RbSmS₂ (101̄4) (R3̄m) covered by NbP (103) (I4₁md) | r²SCAN+rVV10 | shortest distance across 2.20 Å | interface dipole 1.55 eV
KScCr₂O₈ [P3̄m1, no. 164] | DFT (r2SCAN) | electron mass (in the ab plane) 1.5 m_e | electron mass (along c) 7.1 m_e
Ca₂SnO₄ [Pbam, no. 55], calcium-on-tin antisite defect | hybrid DFT (HSE06) | zero phonon line (electron capture at charge -1) 2.93 eV | relaxation energy (electron capture at charge -1) 0.85 eV | mean phonon energy (electron capture at charge -1) 55 meV | lower bound on the Huang Rhys factor (electron capture at charge -1) 15.5 | classical barrier to nonradiative capture (electron capture at charge -1) 1.26 eV | emission peak if radiative (electron capture at charge -1) 2.08 eV
CuScSnS₄ [Imma, no. 74] | DFT (r2SCAN) | shear modulus 36.5 GPa | Young's modulus 95.0 GPa | Poisson ratio 0.30 | density 4.14 g/cm³ | hydrostatic bulk modulus 79.6 GPa | universal anisotropy index 0.40
TaRu₂Zn [P4/mmm, no. 123] | DFT (r2SCAN) | reflectance (450 nm) 60 % | reflectance (550 nm) 53 % | reflectance (633 nm) 47 % | reflectance (650 nm) 46 %
Mn₄Al₁₁ [P1̄, no. 2], spin-unpolarized | DFT (r2SCAN) | volume 13.7 Å³ per atom; vs experimental value: Mn4Al11 (P-1): volume 14.45 Å³/atom (diffraction)
Be₈Cd₈Sn₁₆SbP₃₁(011̄) slab [P1, no. 1] | DFT (r2SCAN) | surface energy 0.78 J/m²
Mg₂Si₂P₃As [C2, no. 5], bismuth replacing arsenic, 1 out of 8 | DFT (r2SCAN) | lattice constant a 11.80 Å | lattice constant b 5.764 Å | lattice constant c 5.815 Å | mean distance from the doped site to its 4 nearest neighbours 2.695 Å | change in volume per atom 1.013 %